First-principles data

We ran HSE06 on cubic perovskite strontium ferrate(IV) (Pm-3m, cubic) and found that its calculated band gap is 0.00 eV. Experimentally, SrFeO3 (Pm-3m) has a band gap of 0.0 eV (film, ellipsometry).